First-principles data

[BEEF-vdW] ZrCo₂Ge₂ [I4/mmm, tetragonal] (remark: doubtful: it includes the strain energy of another functional's geometry): formation energy = -0.43 eV/atom
[PBEsol+D3] AlCuMg₂Se₄ [I4̄2m, tetragonal]: lowest optical phonon at the zone centre (negative if imaginary) = 54.18 cm⁻¹
[r2SCAN+rVV10] Ag2CdSiTe3Se [Cm]: electrons per atom (filled shells, Ag 4d) = 9.9, band centre from the valence band top (filled shells, Ag 4d) = -3.88 eV, electrons per atom (filled shells, Cd 4d) = 10, band centre from the valence band top (filled shells, Cd 4d) = -8.86 eV, electrons per atom (filled shells, Si 3p) = 2.4, electrons per atom (filled shells, Te 5s) = 1.8
[r2SCAN] GaNa₄KO₄ [Pbca, orthorhombic]: quadrupole coupling size (Ga) = 6.62 MHz, highest NQR line (Ga) = 3.37 MHz
[r2SCAN+rVV10] PuRb₂I₄Br₂ [C2/m, monoclinic]: sizes of spin moments (with spin-orbit coupling, Pu) = 3.93 μB
[r2SCAN+D3(BJ)] GaAlS3 [Cmc21], -1.5% biaxial strain in the (010) plane: energy relative to the unstrained cell = 5.724 meV/atom, mean in-plane stress, positive in tension = -3.098 GPa
[r2SCAN] Ti₃NiS₆ [R3̄, rhombohedral]: site moments (Ni) = 0.94 μB, site moments (S) = 0.05 μB
[B3PW91] beta-InSe: calculated band gap = 1.58 eV [measured: band gap = 1.34 eV (as the energy of the lowest free exciton, at 17 K, by optical absorption, on a single crystal)]
[r2SCAN] SrPtB₂O₆ [R3̄, rhombohedral]: energy above hull = 17 meV/atom, cohesive energy = 5.91 eV/atom, density = 5.77 g/cm³, formation energy with spin-orbit coupling = -2.228 eV/atom
[r2SCAN] PtNiTiMg [F4̄3m, cubic]: interband ε2 (3 eV) = 16, interband ε2 (5 eV) = 6.1
[the RPA on the bulk modulus (on r2SCAN's orbitals)] ordered Mg₀.₅Zn₂.₅Ir [P4/mmm, tetragonal]: bulk modulus by the RPA = 140 GPa
[r2SCAN+rVV10 and r2SCAN] ordered Ga₀.₅Al₀.₅Sb [R3m, rhombohedral]: mean electronic permittivity = 12.50
[HSE06] In₂SrAsP [P2₁/m, monoclinic]: calculated band gap = 0.83 eV
[r2SCAN] Cu₃Pt₄W [C2/m, monoclinic]: density of states within about 0.4 eV of the Fermi level = 0.519 states/eV per atom
[r2SCAN] ZnPt₄Sr₂Ge₃ [P4̄m2, tetragonal]: formation energy = -0.85 eV/atom
[r2SCAN+rVV10] BiCuHf [I4/mmm, tetragonal]: colour CIELAB (L*) = 79, colour CIELAB (a*) = 3, colour CIELAB (b*) = 0.00, colour CIELAB (C*) = 3